DFT results

In the lab, SnSO4 (Pnma) shows a volume of 13.87 Å³/atom (diffraction). Within r2SCAN+rVV10, SnSO4 in Pnma is found to have a volume of 14 Å3/atom.
A nearest-neighbor Ba(Hf)–Li(i) pair in m-HfO2 was studied in r²SCAN (remark: the host may rearrange around Ba_Hf–Li_i(+1); the host may rearrange around Ba_Hf(0)), where its binding energy Eb ((Ba(Hf)–Li(i))¹⁺ from Ba(Hf)⁰ + Li(i)¹⁺, energy released on pairing) equals 0.34 eV.